[r²SCAN] LaZn2Ga (Amm2): E_form = -0.48 eV atom⁻¹
[r2SCAN+rVV10] C4H5EuN2O7S (P21/c): V/N = 10.5 Å3/atom [experiment: volume 10.64 Å³/atom (293 K, diffraction)]
[r2SCAN+U] Al2V3SiO8 (Amm2), (100) surface (remark: may be polar): surface energy σ = 2.01 J/m^2
[r2SCAN+rVV10] ordered Rb₀.₇₅Na₀.₂₅Br (Cmmm): energy separation ΔE to the next valence band = 0.00 eV
[r²SCAN] Y₇Co₂Bi₂ (Imm2): minimum Y–Co interatomic distance = 2.82 Å, minimum Y–Bi interatomic distance = 3.17 Å
[HSE] CuGeAsS (R3m), Cu vacancy (V(Cu)): ε(-/0) − Ev = 0.07 eV, Ec − ε(-/0) = 0.32 eV
[r2SCAN + SOC] Mg₃CrN₄ (Pmn2₁), electrons in the conduction band: thermopower S with 1e+18 carriers/cm³ at 600 K = -799 μV/K, thermopower S with 1e+19 carriers/cm³ at 600 K = -601 μV/K, thermopower S with 1e+20 carriers/cm³ at 600 K = -403 μV/K, thermopower S with 1e+21 carriers/cm³ at 600 K = -206 μV/K
[HSE06 + SOC] pyrite-type MgSe₂ (Pa3̄), electrons in the conduction band: thermopower S with 1e+18 carriers/cm³ at 300 K = -614 μV/K, thermopower S with 1e+19 carriers/cm³ at 300 K = -417 μV/K, thermopower S with 1e+20 carriers/cm³ at 300 K = -226 μV/K, thermopower S with 1e+21 carriers/cm³ at 300 K = -83 μV/K